Calculations on PbMgSnTe3 (space group Imm2) with revTPSS (remark: doubtful: the gap is so narrow that the bands may be crossed or inverted) yield a calculated E$_g$^dir of 0.963 eV. With HSE06, we obtain for Au$_5$K$_7$O$_{16}$Sb$_4$ (space group P2, no. 3) (at the lattice parameters of K$_7$Ag$_5$Sb$_4$O$_{16}$) a calculated E$_g$^dir of 2.329 eV. With r2SCAN, we obtain for the (100) facet of Cl$_4$Cs$_2$Yb (space group I4/mmm, no. 139) (film thickness 5.3 Å) a calculated E$_g$^dir of 0.842 eV. Calculations on HfN$_2$OTi (space group I4mm, no. 107) with PBEsol yield a calculated E$_g$^dir of 1.367 eV. Calculations on Br$_3$Zn (space group C2, no. 5) (at the lattice parameters of CdBr$_3$) with vdW-DF2 (remark: doubtful: it relaxed to a cell whose proportions differ from the given one's by over 8%) yield a calculated E$_g$^dir of 1.699 eV. With r2SCAN+D4, we obtain for AlAs$_4$In$_4$Sb (space group R3m, no. 160) a calculated E$_g$^dir of 0.266 eV. With SCAN, we obtain for Mg$_5$O$_6$Zn (space group P-4m2, no. 115) a calculated E$_g$^dir of 2.793 eV. With HSE06, we obtain for zinc blende CdTe (under uniaxial strain of +4.5% in the [110] direction, other dimensions fixed) a calculated E$_g$^dir of 1.276 eV. In experiments on unstrained CdTe (cubic, F-43m), the band gap is 1.44 eV (direct). With rVV10, we obtain for an atomically thin sheet of BrHSZr (space group R3m, no. 160) (1-layer slab) a calculated E$_g$^dir of 2.092 eV. Calculations on BKO$_4$Ti (space group I-4, no. 82) with LDA+U yield a calculated E$_g$^dir of 4.347 eV. With r2SCAN, we obtain for tetragonal MgMoO$_6$Sr$_2$ a calculated E$_g$^dir of 2.584 eV. Measurements on it find a band gap of 2.7 eV (powder, diffuse reflectance). With mTASK, we obtain for the (010) facet of CKN (space group Cc, no. 9) (film thickness 10.9 Å) (remark: doubtful: the result may have an error that comes from the set-up or the analysis) a calculated E$_g$^dir of 6.407 eV. With HSE06, we obtain for Ag$_2$CdSSiTe$_3$ (space group Cm, no. 8) a calculated E$_g$^dir of 1.214 eV and a hole effective mass m$_h$* harmonically averaged over directions of 0.518 m₀. Calculations on Ga$_4$P$_4$SZn (space group R3m, no. 160) (+1.5% biaxial strain parallel to (11-20), zero out-of-plane strain) with HSE12 yield a calculated E$_g$^dir of 2.598 eV. With B3PW91, we obtain for B3 MgTe a calculated E$_g$^dir of 3.655 eV. Experiment gives it a band gap of 3.4 eV (zincblende, direct, low temperature). Calculations on C18H12F4 (space group P-1) with TASK yield a calculated E$_g$^dir of 1.982 eV. Calculations on Al$_3$As$_3$GaSb (space group R3m, no. 160) (under uniaxial strain of -1.2% in the [1-100] direction) with SCAN+rVV10 yield a calculated E$_g$^dir of 0.916 eV. Calculations on As$_2$In$_3$NaS$_2$ (space group P-4m2, no. 115) with HSE06 yield a calculated E$_g$^dir of 1.222 eV. Calculations on Ga$_4$S$_2$SeTe (space group P1, no. 1) with HSE06+D3 yield a calculated E$_g$^dir of 1.907 eV. Calculations on Cd$_2$HgMg$_3$Se$_6$ (space group P3m1, no. 156) (under 2 GPa) with TASK yield a calculated E$_g$^dir of 1.976 eV. Calculations on periclase (MgO) with GW (G₀W₀@HSE06) yield a calculated E$_g$^dir of 8.193 eV. Experiment gives it a band gap of 7.8 eV (magnesia). Calculations on Na$_2$Se$_4$SiZn (space group I-42m, no. 121) (at the lattice parameters of Na$_2$CdSiSe$_4$) with r2SCAN yield a calculated E$_g$^dir of 1.711 eV. With HSE06, we obtain for K$_2$O$_5$Zr$_2$ (space group C2/m, no. 12) (at the lattice parameters of K$_2$Ti$_2$O$_5$) a calculated E$_g$^dir of 5.524 eV and a median energy of optical transitions of 10.62 eV. Calculations on the (010) facet of As$_2$Ga$_5$P$_3$ (space group Cm, no. 8) (film thickness 7.8 Å) with BEEF-vdW yield a calculated E$_g$^dir of 1.518 eV. In the lab, GaP0.6As0.4 (alloy, F-43m) shows a smallest direct gap of 2.16 eV (polycrystal, 1e+17 carriers per cm³, 300 K, electroreflectance).